* Y2FeNiC in P4/mmm: r²SCAN energy above hull 107 meV/atom, cohesive energy 5.27 eV/atom, states at Fermi level 0.54 per eV per atom, unenhanced Sommerfeld coefficient 6.40 mJ/(mol K²), density 5.73 g/cm³
* Ni2SiP in Pbca, No. 61: r²SCAN energy above hull 23 meV/atom, cohesive energy 4.80 eV/atom, states at Fermi level 0.35 per eV per atom, unenhanced Sommerfeld coefficient 3.32 mJ/(mol K²), density 5.96 g/cm³
* Ti2PSe in R3m, No. 160: r²SCAN energy above hull 79 meV/atom, cohesive energy 5.07 eV/atom, states at Fermi level 0.65 per eV per atom, unenhanced Sommerfeld coefficient 6.16 mJ/(mol K²), density 5.16 g/cm³
* Li4Ce3ZrSe8 in R-3m: r²SCAN energy above hull 45 meV/atom, cohesive energy 4.55 eV/atom, states at Fermi level 0.21 per eV per atom, unenhanced Sommerfeld coefficient 7.8 mJ/(mol K²), density 5.02 g/cm³
* GaRhO4 in P21/c, No. 14: r²SCAN energy above hull 96 meV/atom, cohesive energy 4.53 eV/atom, states at Fermi level 0.11 per eV per atom, unenhanced Sommerfeld coefficient 1.50 mJ/(mol K²), density 6.39 g/cm³
* BaRhSb in P213, No. 198: r2SCAN+rVV10 energy above hull 18 meV/atom, cohesive energy 4.51 eV/atom, states at Fermi level 0.25 per eV per atom, unenhanced Sommerfeld coefficient 1.74 mJ/(mol K²), density 6.98 g/cm³, formation energy with spin-orbit coupling -0.890 eV/atom
* Ba6GeO2 in C2/m, No. 12: r2SCAN+rVV10 energy above hull 73 meV/atom, cohesive energy 3.99 eV/atom, states at Fermi level 0.23 per eV per atom, unenhanced Sommerfeld coefficient 4.86 mJ/(mol K²), density 4.52 g/cm³
* MgIn in Cm, No. 8: r²SCAN energy above hull 49 meV/atom, cohesive energy 2.14 eV/atom, states at Fermi level 0.40 per eV per atom, unenhanced Sommerfeld coefficient 1.88 mJ/(mol K²), density 4.93 g/cm³
* Co3Ir in I4/mmm: r²SCAN energy above hull 18 meV/atom, cohesive energy 5.31 eV/atom, states at Fermi level 0.73 per eV per atom, unenhanced Sommerfeld coefficient 6.84 mJ/(mol K²), density 12.76 g/cm³, formation energy with spin-orbit coupling 0.018 eV/atom
* CuAmOTe in P4/nmm: r²SCAN energy above hull 10 meV/atom, cohesive energy 4.54 eV/atom, states at Fermi level 0.53 per eV per atom, unenhanced Sommerfeld coefficient 5.04 mJ/(mol K²), density 9.49 g/cm³, formation energy with spin-orbit coupling -1.758 eV/atom
* Zr4Ta2Al3C3 in C2/c, No. 15: r²SCAN energy above hull 29 meV/atom, cohesive energy 6.76 eV/atom, states at Fermi level 0.30 per eV per atom, unenhanced Sommerfeld coefficient 8.5 mJ/(mol K²), density 7.24 g/cm³, formation energy with spin-orbit coupling -0.734 eV/atom
* Pd4Pt5Sn4 in I4/m, No. 87: r²SCAN energy above hull 88 meV/atom, cohesive energy 4.86 eV/atom, states at Fermi level 0.40 per eV per atom, unenhanced Sommerfeld coefficient 12.3 mJ/(mol K²), density 14.26 g/cm³, formation energy with spin-orbit coupling -0.382 eV/atom
* SrPd12B6 in R-3m, No. 166: r²SCAN energy above hull 81 meV/atom, cohesive energy 4.92 eV/atom, states at Fermi level 0.34 per eV per atom, unenhanced Sommerfeld coefficient 15.2 mJ/(mol K²), density 9.20 g/cm³
* L12 TiAl3 in Pm-3m, No. 221: r²SCAN energy above hull 33 meV/atom, cohesive energy 4.27 eV/atom, states at Fermi level 0.55 per eV per atom, unenhanced Sommerfeld coefficient 5.20 mJ/(mol K²), density 3.45 g/cm³; vs lab value: TiAl3 (I4/mmm): density 3.36 g/cm³
* V4Cr2Ga in R-3m, No. 166: r²SCAN energy above hull 127 meV/atom, cohesive energy 4.11 eV/atom, states at Fermi level 1.20 per eV per atom, unenhanced Sommerfeld coefficient 19.88 mJ/(mol K²), density 6.62 g/cm³
* HoCr4Al8 in I4/mmm: r²SCAN energy above hull 0.0 meV/atom, states at Fermi level 0.28 per eV per atom, unenhanced Sommerfeld coefficient 8.7 mJ/(mol K²), density 4.66 g/cm³, net moment without 4f moments 0.00 μB per formula unit
* Dy2CoSi2 in C2/m, No. 12: r²SCAN energy above hull 24 meV/atom, states at Fermi level 0.48 per eV per atom, unenhanced Sommerfeld coefficient 5.65 mJ/(mol K²), density 7.81 g/cm³, net moment without 4f moments 0.00 μB per formula unit
* ZnInGeAs3 in Cm, No. 8: r2SCAN+rVV10 energy above hull 26 meV/atom, cohesive energy 3.17 eV/atom, states at Fermi level 0.003 per eV per atom, unenhanced Sommerfeld coefficient 0.048 mJ/(mol K²), density 5.47 g/cm³
* Ca2MgRh5B2 in P4/mbm, No. 127: r²SCAN energy above hull 0.0 meV/atom, cohesive energy 5.14 eV/atom, states at Fermi level 0.33 per eV per atom, unenhanced Sommerfeld coefficient 7.8 mJ/(mol K²), density 7.41 g/cm³
* Zr6NiRu5 in Immm: r²SCAN energy above hull 40 meV/atom, cohesive energy 6.49 eV/atom, states at Fermi level 0.34 per eV per atom, unenhanced Sommerfeld coefficient 9.6 mJ/(mol K²), density 8.93 g/cm³
* RuO2 in C2/m, No. 12: r²SCAN energy above hull 80 meV/atom, cohesive energy 5.11 eV/atom, states at Fermi level 0.41 per eV per atom, unenhanced Sommerfeld coefficient 2.91 mJ/(mol K²), density 6.61 g/cm³; vs lab value: RuO2 (P42/mnm): cohesive energy 5.02 eV per atom (heats of formation), Sommerfeld coefficient 5.13 mJ/(mol K²) (from 1.1 to 10 K, from the heat capacity, on a single crystal); RuO2 (tetragonal, P42/mnm): density 6.97 g/cm³ (relative density)
* ordered CuGe0.5Si0.5Te2 in Fmm2, No. 42: r2SCAN+rVV10 energy above hull 107 meV/atom, cohesive energy 3.39 eV/atom, states at Fermi level 0.03 per eV per atom, unenhanced Sommerfeld coefficient 0.28 mJ/(mol K²), density 5.66 g/cm³, formation energy with spin-orbit coupling 0.011 eV/atom
* SrCa2Ni in Cmcm, No. 63: r2SCAN+rVV10 energy above hull 88 meV/atom, cohesive energy 2.78 eV/atom, states at Fermi level 0.54 per eV per atom, unenhanced Sommerfeld coefficient 5.08 mJ/(mol K²), density 2.90 g/cm³
* Y2Pd2Sn in C2/c: r²SCAN energy above hull 23 meV/atom, cohesive energy 4.88 eV/atom, states at Fermi level 0.40 per eV per atom, unenhanced Sommerfeld coefficient 4.75 mJ/(mol K²), density 7.73 g/cm³, formation energy with spin-orbit coupling -0.938 eV/atom